formula	symmetry	case	functional	volume [A^3/atom]	expt.
Cr₅Ge	Cmmm	-	PBEsol	11.5	-
Sc₄CBr₄Cl	C2/m	-	r2SCAN+rVV10	21.5	-
protoenstatite (magnesium metasilicate)	-	-	SCAN	10.6	volume = 10.76 Å³/atom (298 K, diffraction)
AlCu	P6/mmm	ε_[11̄00] = -1.2%, uniaxial	HSE06	15.1	unstrained AlCu (C2/m): volume = 14.03 Å³/atom (diffraction)
Mg3BN3	P4/mmm	-	PET-OMAD-S (machine-learned potential)	10.7	Mg3BN3 (P63/mmc): volume = 12.46 Å³/atom (diffraction)
Ta₂RhH₂	I4/mmm	-	PBEsol	10.7	-
Rb₃SI	Pnma	-	r2SCAN+rVV10	42.0	-
Ti₃CuRh₂	P4/mmm	-	BEEF-vdW	15.0	-
Mg₂GeTe₄	I4̄2m	-	r²SCAN	35.2	-
TiAlO₃	Pnma	ε_[010] = +1.5%, uniaxial	PBEsol	9.0	-
C₆H₈N₂NiO₄S	Cmcm	-	r2SCAN+rVV10	8.5	volume = 8.83 Å³/atom (293 K, diffraction)
C₃H₂₀Cl₂N₂O₅Pt	P1̄	-	rVV10	9.0	volume = 9.32 Å³/atom (150 K, diffraction)
Ca₃Au₄Ga₄	Immm	-	r²SCAN	21.5	-
ordered ScSI₀.₅Cl₀.₅	Pmm2	-	r2SCAN+rVV10	26.1	-
KCuIn₂Se₄	Cmcm	-	r2SCAN+rVV10	24.4	-
CaFeHfSb₂(PO₄)₆	R3	-	r2SCAN+U	13.1	-